First-principles data

RuNiSi$_2$ [No. 123] by PBEsol (remark: without LO-TO splitting) -> highest zone-center phonon 448 cm⁻¹
rock salt sodium bromide by PBE (remark: without LO-TO splitting) -> highest zone-center phonon 122 cm⁻¹; vs measured: NaBr (Fm-3m): highest zone-centre phonon = 135 cm⁻¹ (film, far-infrared transmission)
Na$_2$Sb(AsF$_6$)F$_6$ [No. 149] by r2SCAN (remark: without LO-TO splitting) -> highest zone-center phonon 726 cm⁻¹
Na2BeSe2 [Ibam] by r2SCAN+rVV10 (remark: without LO-TO splitting) -> highest zone-center phonon 506 cm⁻¹
hexagonal nickel monoselenide by PBE (remark: without LO-TO splitting) -> highest zone-center phonon 213 cm⁻¹
rock salt lanthanum monotelluride, (111) biaxial strain, ε$_∥$ = -4.5%, ε$_⊥$ = 0 by MACE-MPA-0 (machine-learned potential) (remark: without LO-TO splitting) -> highest zone-center phonon 166 cm⁻¹
rock salt calcium monoselenide by PET-OMAD-S (machine-learned potential) (remark: without LO-TO splitting) -> highest zone-center phonon 179 cm⁻¹; vs measured: highest zone-centre phonon = 168 cm⁻¹ (single crystal, infrared reflection)
CaMgH$_4$ [No. 11] by PBE (remark: without LO-TO splitting) -> highest zone-center phonon 1403 cm⁻¹
cubic SrF2 [Fm-3m], at 20 GPa by PBEsol (remark: without LO-TO splitting) -> highest zone-center phonon 378 cm⁻¹; vs measured: SrF2 (fluorite, Fm-3m) at ambient pressure: highest zone-centre phonon = 383 cm⁻¹ (300 K)
Heusler HfNi$_2$Sn by PBEsol (remark: without LO-TO splitting) -> highest zone-center phonon 178 cm⁻¹
SnB3 [R-3m] by r2SCAN (remark: without LO-TO splitting) -> highest zone-center phonon 760 cm⁻¹
rhombohedral Ba$_2$BiSbO$_6$ by HSE06 (remark: without LO-TO splitting) -> highest zone-center phonon 700 cm⁻¹
MoSiC$_2$ [No. 160] by PBEsol (remark: without LO-TO splitting) -> highest zone-center phonon 780 cm⁻¹
Pd$_2$AgSn [No. 187] by PBEsol (remark: without LO-TO splitting) -> highest zone-center phonon 207 cm⁻¹
LiAg$_2$Si [No. 225] by PBEsol (remark: without LO-TO splitting) -> highest zone-center phonon 357 cm⁻¹
BaAg2S2 [I4/mmm] by PBEsol (remark: without LO-TO splitting) -> highest zone-center phonon 266 cm⁻¹
Cs$_3$Pb$_2$F$_7$ [No. 62] by r2SCAN (remark: without LO-TO splitting) -> highest zone-center phonon 403 cm⁻¹
hexagonal close-packed titanium, under 3 GPa by PBEsol (remark: without LO-TO splitting) -> highest zone-center phonon 208 cm⁻¹
GaInN2 [R3m] by PBEsol (remark: without LO-TO splitting) -> highest zone-center phonon 647 cm⁻¹
B3 zinc monoxide, biaxial ε$_∥$ = +1.5%, (111) plane by PBEsol (remark: without LO-TO splitting) -> highest zone-center phonon 372 cm⁻¹; vs measured: unstrained ZnO (P63mc): highest zone-centre phonon = 551.7 cm⁻¹ (single crystal, 10 K, inelastic neutron scattering)
rhombohedral tetraaluminium tricarbide, (0001) biaxial strain, ε$_∥$ = -2.4%, ε$_⊥$ = 0 by PBEsol (remark: without LO-TO splitting) -> highest zone-center phonon 871 cm⁻¹; vs measured: Al4C3 (R-3m): highest zone-centre phonon = 864 cm⁻¹ (the highest of six Raman-active modes, at room temperature, by Raman spectroscopy, on a powder)
Be2 C6 N6 Os1 [Immm] by r2SCAN+rVV10 (remark: without LO-TO splitting) -> highest zone-center phonon 2270 cm⁻¹
PtGe [P63/mmc] by PET-MAD-S 1.6 (machine-learned potential) (remark: without LO-TO splitting) -> highest zone-center phonon 206 cm⁻¹
Na3As-type trilithium phosphide, biaxial ε$_∥$ = +1%, (0001) plane by PET-OMat-S (machine-learned potential) (remark: without LO-TO splitting) -> highest zone-center phonon 478 cm⁻¹
2H-stannic sulfide, under 1.5 GPa by PBE+D3(BJ) (remark: without LO-TO splitting) -> highest zone-center phonon 336 cm⁻¹; vs measured: SnS2 (P-3m1) at ambient pressure: highest zone-centre phonon = 339 cm⁻¹ (single crystal, room-temperature far-infrared reflectivity)
Sr$_3$O$_2$(O$_2$) [No. 44] by r2SCAN (remark: without LO-TO splitting) -> highest zone-center phonon 1003 cm⁻¹
AlB2-type NbB2 [P6/mmm], +1% uniaxial strain along [0001], other dimensions held by MACE-MPA-0 (machine-learned potential) (remark: without LO-TO splitting) -> highest zone-center phonon 757 cm⁻¹
MoP [P-6m2], +3% biaxial strain in the (10-10) plane by PET-OMat-S (machine-learned potential) (remark: without LO-TO splitting) -> highest zone-center phonon 375 cm⁻¹; vs measured: unstrained MoP (P-6m2): highest zone-centre phonon = 409 cm⁻¹ (single crystal, Raman at room temperature)
BaSrNp$_2$N$_6$ [No. 23] by r2SCAN (remark: without LO-TO splitting) -> highest zone-center phonon 833 cm⁻¹
ordered Cd$_{0.5}$Hg$_{0.5}$Te [No. 156] by PBEsol (remark: without LO-TO splitting) -> highest zone-center phonon 143 cm⁻¹
Rb$_2$Ag$_2$SiTe$_4$ [No. 72] by r2SCAN+rVV10 (remark: without LO-TO splitting) -> highest zone-center phonon 364 cm⁻¹
D022 titanium trialuminide by PET-OMAD-S (machine-learned potential) (remark: without LO-TO splitting) -> highest zone-center phonon 334 cm⁻¹